{"compound": "MgBeGeSiN4", "space_group": "#7", "method": "r2SCAN", "calculated minimum direct band gap [eV]": 4.51}
{"compound": "Li2PaS3", "space_group": "#12", "method": "HSE06", "calculated minimum direct band gap [eV]": 1.93}
{"compound": "C12H22N2O2S2", "space_group": "#2", "method": "HSE06", "calculated minimum direct band gap [eV]": 5.43, "calculated Eg (with SOC) [eV]": 5.40}
{"compound": "strontium magnesium tungstate (Sr2MgWO6)", "space_group": "#87", "method": "GW (G₀W₀@r2SCAN)", "calculated minimum direct band gap [eV]": 5.08, "Z factor at the valence band edge": 0.76, "quasi-particle pole strength at the conduction band bottom": 0.80, "calculated Eg (with SOC) [eV]": 5.04, "calculated smallest direct gap including spin–orbit coupling (SOC) [eV]": 5.06, "experiment": "optical gap 3.6 eV (onset of absorption, approximate), band gap 3.6 eV (powder, diffuse reflectance)"}